DFT results

BeLi₄N₂ (space group No. 71) by DFT (r2SCAN) → density ρ 1.34 g/cm^3, decomposition energy ΔE_d (compound minus competing phases) 49 meV/atom, energy of cohesion 3.46 eV per atom
CoNaO₆Y₂ (space group No. 14) by DFT-PBE → ΔE_f -2.2 eV per atom
CdF₆Pb₂ (space group No. 15) by DFT (r2SCAN) → ΔE_f -2.5 eV per atom
AgNa (space group No. 221) by DFT (r2SCAN) → ΔE_f 0.1 eV per atom
GeNbTa (space group No. 156) by DFT-PBEsol (remark: without LO-TO splitting) → highest Γ-point phonon frequency 277 cm^-1
MgO₄V₂ (space group No. 74) by r2SCAN+U → density ρ 4.25 g/cm^3, decomposition energy ΔE_d (compound minus competing phases) 65 meV/atom; vs experiment: MgO4V2 (magnesiocoulsonite, Fd-3m): density 4.31 g/cm³
C₂TaTi (space group No. 115) by DFT-PBEsol → volume per atom 13 Å^3/atom
SSeZn₂ (space group No. 156), uniaxial strain ε = +3% along [112̄0] by PET-OMat-S (machine-learned potential) → volume per atom 22 Å^3/atom
KLiO (space group No. 129) by HSE06+D3 → computed energy band gap 5.6 eV
BiRbSr (space group No. 129) by r2SCAN+rVV10 → density ρ 4.51 g/cm^3, decomposition energy ΔE_d (compound minus competing phases) 25 meV/atom, energy of cohesion 2.63 eV per atom
As₄Cd₃Cs₂Sn (space group No. 8) by hybrid DFT (HSE06) → computed energy band gap 0.0 eV
BaCa6O7 (space group Immm) by hybrid DFT (HSE06) → ΔE_f -2.9 eV per atom
BaAg2S2 (space group I4/mmm) by HSEsol → net spin moment 0.0 Bohr magnetons per atom
CeLa₂O₅ (space group No. 166), without spin polarization by DFT (r2SCAN) → ΔE_f -3.7 eV per atom
Hf₂MoN₃ (space group No. 164) by DFT (r2SCAN) → volume per atom 11 Å^3/atom
LaIrPtBeSi (space group P4/nmm) by DFT-PBE → density ρ 10.86 g/cm^3, energy of cohesion 6.02 eV per atom, density of states at the Fermi level 0.66 per eV per atom
Pt₂SeTe (space group No. 160) by optB86b-vdW → ΔE_f -0.3 eV per atom
rocksalt BrCs by PBE+SOC → computed direct band gap 4.301 eV; vs experiment: BrCs (Pm-3m): band gap 7.3 eV
Ca₂F₂MnSb₂Zn (space group No. 49) by DFT (r2SCAN) → volume per atom 20 Å^3/atom
Mo₂W (space group No. 139) by PET-OMAD-S (machine-learned potential) → compression modulus 272 GPa
B₂SiW₅ (space group No. 140) by DFT-PBEsol → net spin moment 0.0 Bohr magnetons per atom
Al₃NPSb(010) (space group No. 8), t_film = 7.3 Å by DFT (r2SCAN) → E_vac − E_CBM 3.8 eV
Mg2Si (space group Fm-3m), +0.5% biaxial strain in the (110) plane by DFT (r2SCAN) → density ρ 1.994 g/cm^3, average distance from each atom to its closest neighbor 2.742 Å, shortest bond length from Mg to its first coordination sphere 2.742 Å, longest Mg–neighbour distance in the first coordination sphere 2.753 Å, out-of-plane strain normal to (110) -0.191 %; vs experiment: unstrained Mg2Si (cubic, Fm-3m): density 1.94 g/cm³ (298 K)
CdInPt (space group No. 216) by phonons alone in PBEsol, at 300 K → electron mean free path at 300 K 18.9 nm
S₂SbTl (space group No. 166) by optB86b-vdW → net spin moment 0.0 Bohr magnetons per atom
rock-salt CaS (space group Fm-3m), +1.6% biaxial strain in the (111) plane by DFT-PBEsol → lowest zone-center optical phonon frequency (negative if imaginary) 218.9 cm^-1, lattice thermal conductivity at 300 K, averaged over x, y and z 22.73 W m-1 K-1, in-plane (⊥ c) lattice thermal conductivity at 300 K 22.58 W m-1 K-1, c-axis phonon thermal conductivity κ_ph at T = 300 K 23.02 W m-1 K-1, orientation-averaged phonon thermal conductivity at 300 K for isotopically pure material 24.32 W m-1 K-1
Ca₂CrN₃ (space group No. 2) by r2SCAN+rVV10 → max. Brillouin FOM (n⁷p²/ρv) 2227 10⁻⁹ m² s/kg, orientation-averaged dn/dp 8.12 10⁻³ per GPa, stress-optical constant C_max 30.79 per TPa, max. AOFM for longitudinal acoustic waves 19.02 10⁻¹⁵ s³/kg
Ag₂BeSiTe₄ (space group No. 82) by DFT (r2SCAN) → volume per atom 28 Å^3/atom
Ag₂ScSi₂ (space group No. 139), without spin polarization by DFT (r2SCAN) → density ρ 6.04 g/cm^3, energy of cohesion 4.07 eV per atom, density of states at the Fermi level 0.24 per eV per atom
Cd(OH)F·H₂O (space group No. 8) by hybrid DFT (HSE06) → computed lowest direct bandgap 4.47 eV
Be₂F₅Tl (space group No. 150) by DFT (r2SCAN) → net spin moment 0.0 Bohr magnetons per atom
delta-H₂Ti (space group No. 225) by DFT (LDA) → volume per atom 7 Å^3/atom; vs experiment: volume 7.42 Å³/atom (diffraction)